Within r2SCAN, Mn₂Pt₂Si (I4/mmm) is found to have an average volume per atom of 14.4 Å3/atom.
B₆Sc₂W (P6/mmm) was studied in PBE, where its average volume per atom equals 9.3 Å3/atom.
LiNi₂O₄ (P2/m) was studied in r2SCAN, where its average volume per atom equals 9.4 Å3/atom.
B₆NbTi₂ (P6/mmm) (no spin) was studied in r2SCAN, where its average volume per atom equals 8.8 Å3/atom.
rock-salt BaTe (-0.75% uniaxial strain along [001]) was studied in PET-MAD-S 1.6 (machine-learned potential), where its average volume per atom equals 43.4 Å3/atom. Experiment gives unstrained BaTe (Fm-3m) a volume of 42.62 Å³/atom (diffraction).
Within LDA, B₂GaN₂P (I4̄m2) is found to have an average volume per atom of 9.4 Å3/atom.
anti-Ruddlesden-Popper Ba₄OSb₂ was studied in PBE, where its average volume per atom equals 36.8 Å3/atom. When it is measured, the volume is 33.55 Å³/atom (diffraction).
pyrite-type AuSb₂ was studied in LDA, where its average volume per atom equals 24.8 Å3/atom. When AuSb2 (Pa-3) is measured, the volume is 24.60 Å³/atom (diffraction).
Within SevenNet-l3i5 (machine-learned potential), HfWC2 (P-3m1) is found to have an average volume per atom of 11.8 Å3/atom.
Within PBE, CoTe (P6₃/mmc) is found to have an average volume per atom of 17.5 Å3/atom.
Within PBEsol, fluorite-type Ga₂Pt (Fm3̄m) (+1% biaxial strain in the (110) plane) is found to have an average volume per atom of 17.4 Å3/atom. As measured, unstrained Ga2Pt (Fm-3m) has a volume of 17.21 Å³/atom (diffraction).
Within rSCAN, BeS₂Zn (P3m1) (-2% uniaxial strain along [0001]) is found to have an average volume per atom of 16.8 Å3/atom.